Calculated properties

intermetallic ZrPd6Sn [P4/mmm] by DFT (r2SCAN) → reflectance at a wavelength of 450 nm 63 %, reflectance at a wavelength of 550 nm 62 %, reflectance at a wavelength of 633 nm 57 %, reflectance at a wavelength of 650 nm 58 %
Ga7BN8 [Cm], C-on-N substitution (C(N)), 4b site (0.08, 0.28, 0.53) by r2SCAN with HSE06 band edges → acceptor level (0/-1) above Ev 1.20 eV, acceptor level (0/-1) below Ec 2.20 eV
Ca4PtGe3 (calcium platinum germanide) [Pmm2] by DFT (r2SCAN) → elastic tensor component C44 25.8 GPa, elastic tensor component C55 31.2 GPa, elastic tensor component C66 34.9 GPa
Cs3MnO4 (cesium manganese oxide) [I-42m], lattice parameters set to Cs3ReO4 values by DFT (PBEsol) → net magnetic moment μ 0.25 Bohr magnetons per atom
orthorhombic SiP2 [Pnma] by PBEsol+D3(BJ) → calculated VBM–CBM gap 1.17 eV; vs measured: optical gap 2.06 eV (5.5 K, A-exciton photoluminescence)
BaErCuS3 (barium erbium copper sulfide) [Cmcm] by r2SCAN with spin–orbit coupling → ni(900 K) 1.8e+16 per cm³
thortveitite-type Zn2V2O7, (0 2 1) facet, terminated by O over O, from the bulk band edges by hybrid DFT (HSE06) → surface ionization potential 8.82 eV
CaCuPt2O6 (calcium copper platinum oxide) [Cmmm], pair: Ca Cu by a learned potential, in random cells that it relaxed and DFT didn't → chemical ordering energy from an ML potential on its own optimized structures, without DFT reoptimization 114 meV/atom
film of Bi2TeO6(010) on AlGa3N4(010) [wurtzite (11-20)] by r2SCAN+rVV10 → interfacial work of separation 2.97 J/m^2, shortest film–substrate distance 1.79 Å, interfacial dipole energy 0.946 eV
Mo2N (molybdenum nitride) [R-3m], 8 GPa by DFT (r2SCAN) → volume 11.7 A^3/atom; vs measured: Mo2N (I41/amd) at ambient pressure: volume 11.76 Å³/atom (diffraction)
Fd-3m LaPt2(110) on Fm-3m Au(110), fit 3 by r2SCAN+rVV10 → interfacial work of separation 2.83 J/m^2, shortest film–substrate distance 2.70 Å, work function of LaPt2 minus that of Au -2.26 eV
Ga5As4Sb [Imm2] by PET-OMAD-S (machine-learned potential) → ΔEf -0.26 eV per atom